crystal & symmetry & case & method & result & expt. \\
\hline
LaBO3 & Pnma & - & DFT-PBEsol & net moment 0.00 μB per atom & - \\
tetragonal Ni₄GdP₂ & P4₂/mnm & - & DFT-r2SCAN & largest atomic moment 7.01 μB; magnetisation 0.00 T; size of the spin polarisation at Fermi level 0.0 %; lead of parallel spins over the best other order -5 meV per magnetic atom & - \\
InAlP2 & P-4m2 & +1.6% uniaxial strain along [110] & PET-OMat-S (machine-learned potential) & energy relative to the unstrained cell 1.390 meV/atom; uniaxial stress, positive in tension 1.185 GPa & - \\
Ti12Cd2TlSn & P-6m2 & - & MACE-MPA-0 (machine-learned potential) & lowest optical phonon at the zone centre (negative if imaginary) 64.68 cm⁻¹ & - \\
cubic InKO₂ & Fd3̄m & - & DFT-r2SCAN & energy of formation -1.74 eV per atom & - \\
sulvanite-type NbCu₃Se₄ & - & - & DFT-r2SCAN & volume 22.8 Å³ per atom & - \\
orthorhombic Ga₃TiHfSb & Cmcm & - & DFT-r2SCAN & energy of formation -0.48 eV per atom & - \\
Zr2Ni & I4/mcm & +2.4% uniaxial strain along [100] & EAM (force field) & volume 17.8 Å³ per atom & unstrained Zr2Ni (I4/mcm): volume 18.47 Å³/atom (diffraction) \\